ScSe(100) grown on ScS(100)
functional: r²SCAN+rVV10
separation work: 0.602 J m⁻²
shortest interfacial contact distance: 2.82 Å
junction contact potential: 0.186 eV

BO₉Tb₃W in P6₃
functional: r²SCAN
max. longitudinal piezo coefficient e: 0.71 C/m2
highest longitudinal piezoelectric charge constant d: 4.5 pC/N
maximum shear piezoelectric charge constant: 10.3 pC/N
absolute value of the hydrostatic piezoelectric charge coefficient: 2.5 pC/N
longitudinal g_max: 32.8 mV m/N
maximum thickness-mode electromechanical coupling coefficient k_t²: 1.7 %

LiSrFeAs2 in Cccm
functional: r²SCAN
magnetization M: 0.00 μB per atom

Br₆RhSb in C2
functional: r²SCAN+rVV10
average atomic basin volume of rhodium from Bader analysis: 14.6 Å^3
average atomic basin volume of antimony from Bader analysis: 20.4 Å^3
average atomic basin volume of bromine from Bader analysis: 34.0 Å^3

C₂₄H₁₄N₂O₂S₂ in P2₁/c
functional: HSE06+D3
remark: doubtful
CBM effective mass: 4.46 m0

Y3Ru2Cu in P4/mmm
functional: r²SCAN
average atomic basin volume of yttrium from Bader analysis: 15.1 Å^3
average atomic basin volume of ruthenium from Bader analysis: 25.7 Å^3
average atomic basin volume of copper from Bader analysis: 23.4 Å^3

Ca₂LaO₆Sb in P2₁/c
functional: r²SCAN
heat of formation: -2.85 eV atom⁻¹

La₄Sc in R3̄m
functional: GGA-PBEsol
lowest optical phonon frequency at Γ (imaginary shown as negative): 31.96 1/cm

InO₃W in P1̄
functional: r²SCAN
D_calc: 8.49 g/cm3
energy above the convex hull of competing phases: 8 meV/atom
atomisation energy per atom: 5.65 eV atom⁻¹

amorphous (HfO₂)₀.₈₄₄(Nb₂O₅)₀.₀₉₈(La₂O₃)₀.₀₅₈
functional: r²SCAN+rVV10
remark: a learned potential made the glass
phonon heat capacity Cv(500 K) in the harmonic approximation: 0.352 J/g·K
phonon heat capacity Cv(600 K) in the harmonic approximation: 0.363 J/g·K

BCaPdRh₂ in P4/mmm
functional: r²SCAN
magnetization M: 0.10 μB per atom

Rh4NiIrAl6 in I4/mmm
functional: GGA-PBEsol
remark: without LO-TO splitting
highest optical phonon frequency at Γ: 384 1/cm

Ag₃W in Pmmm
functional: PET-OMAD-S (machine-learned potential)
lowest optical phonon frequency at Γ (imaginary shown as negative): 56.94 1/cm

Zr₃O(0001) grown on ScAlN₂(100) [wurtzite (11-20)]
functional: r²SCAN+rVV10
shortest interfacial contact distance: 2.06 Å
interface dipole potential step ΔV: 0.06 eV

Cu₆O₈Pt in P1̄
functional: r²SCAN
magnetization M: 0.00 μB per atom

Al₄Ca₃Ga₄ in Immm
functional: r²SCAN
number of 4s electrons per gallium atom in filled states: 1.2
occupied Ga 4s band center relative to the Fermi level: -6.81 eV
number of 4p electrons per gallium atom in filled states: 2.7
occupied Ga 4p band center relative to the Fermi level: -2.77 eV
number of 3p electrons per aluminum atom in filled states: 2.2
occupied Al 3p band center relative to the Fermi level: -3.81 eV

MgO₃Zr in R3c, (112̄0) facet, terminated by half a layer of O, with O, half a layer of O and Mg₂Zr₂ beneath
functional: r²SCAN
occupied surface-state energy referenced to the valence band top: 0.58 eV
energy of the lowest unoccupied surface state below the CBM: 0.21 eV
scalar surface stress ½ Tr f (positive if tensile): 3.5 N/m

amorphous Sb45Te55
functional: r²SCAN+rVV10
remark: a learned potential made the glass; this method failed its lab check; its conductivities tend to be low
Allen-Feldman thermal conductivity at room temperature: 0.162 W m-1 K-1
thermal diffusivity (300 K): 0.141 mm²/s

Ag₃AsSe₃(112̄0) grown on Zn₃Mo₂O₉(001)
functional: r²SCAN+rVV10
separation work: 0.466 J m⁻²
shortest interfacial contact distance: 2.35 Å
interface dipole potential step ΔV: -0.233 eV

TiSi2-type Al₂Ru
functional: r²SCAN
heat of formation: -0.77 eV atom⁻¹

Ti2GaN in P63/mmc
functional: LAK
K0: 166 GPa
measured: bulk modulus = 189 GPa (powder, synchrotron XRD in a diamond anvil cell to 50 GPa)

BeCd₃O₄ in Pmn2₁
functional: r²SCAN
remark: signs depend on the cell's orientation
second-order nonlinear coefficient d33: 24.9 pm/V
second-order nonlinear coefficient d31: -18.2 pm/V
second-order nonlinear coefficient d32: -14.3 pm/V

F₂HY in Fm3̄m, (110) facet
functional: r²SCAN
remark: perhaps lowered by a distortion
surface formation energy: 0.74 J m⁻²

Cu2SnS3 in Cmc21
functional: r²SCAN
RMS atomic displacement (S, a axis, 298 K): 0.099 Å
S rms displacement from equilibrium along b, ⟨u_b²⟩^(1/2), at 298 K: 0.100 Å
u_rms of S along c at 298 K: 0.098 Å

TbNi4Cd in F-43m
functional: r²SCAN
elastic shear modulus: 67.4 GPa
elastic modulus: 175 GPa
Poisson coefficient: 0.30
D_calc: 9.94 g/cm3
inverse volume compressibility: 146 GPa
AU: 0.11

a-Al₂O₃–crystalline Zr₃TiC₄ interface, interfacial oxygen 7 nm⁻²
functional: r²SCAN
remark: a learned potential made the glass
vacuum work function of the separated metal slab: 4.709 eV

O₄PTl₃ in P6₃, temp. 300 K
functional: r²SCAN
lattice contribution to the thermal conductivity parallel to a: 0.49 W m-1 K-1
b-axis lattice thermal conductivity: 0.49 W m-1 K-1

Fe₄Ge₂Zr in Pnnm
functional: r²SCAN
number of 4p electrons per germanium atom in filled states: 3.4
occupied Ge 4p band center relative to the Fermi level: -3.87 eV

Cs₂MnS₄Si in Fddd
functional: HSE
computed Eg: 3.73 eV

Pd5Sn in C2/m
functional: r²SCAN
lowest optical phonon frequency at Γ (imaginary shown as negative): 78.93 1/cm

InAl2As3 in Cc
functional: SOGGA
hole conductivity effective mass (directional harmonic mean): 0.168 m0

BaCa₂Pd₂ in C2/m
functional: r²SCAN
bare Drude plasma energy: 2.96 eV
minimum unscreened plasma energy over polarizations: 2.86 eV
lowest plasmon excitation energy: 8.66 eV
plasmonic figure of merit −ε′/ε″ at 633 nm: 0.40
solar energy absorption of an opaque layer: 46 %
T_vis of a 10 nm film: 46 %